Benchmark for Mn (I-43m)

Cohesive energy. Calculations give 3.11 eV/atom with r²SCAN. Measurements give 279 kJ/mol, or 2.89 eV per atom.

Heat capacity at 300 K. Calculations give 24.5 J/(K mol Mn) with r²SCAN. In the lab it is 25.3 J/(mol K) (heat capacity, 273 to 373 K, mean over 0-100 C).

Grüneisen parameter at 300 K. Calculations give 1.22 with r²SCAN. Experiment gives 2.42 (derived from expansion, compressibility and heat capacity).

Volume. Calculations give 14.3 Å³/atom with r²SCAN, 12.44 Å³/atom with MEAM (force field) and 11.15 Å³/atom with PET-OMat-S (machine-learned potential). Measurements give 12.20 Å³/atom (diffraction) and 12.21 Å³/atom (298 K, diffraction).

Density. Calculations give 6.38 g/cm³ with r²SCAN. Measurements give 7.43 g/cm³ (α, 298 K) and 7.3 g/cm³ (300 K).